PBEsol gives hexagonal HfTaNb$_4$N$_6$ (P$\bar{6}$m2) a phonon-limited resistivity at 300 K of 25.3 μΩ cm.
r2SCAN predicts that tetragonal NiB (I4$_1$/amd) has a phonon-limited resistivity at 300 K of 32.5 μΩ cm. Experimentally, NiB (Cmcm) has a resistivity of 50 μΩ cm (295 K).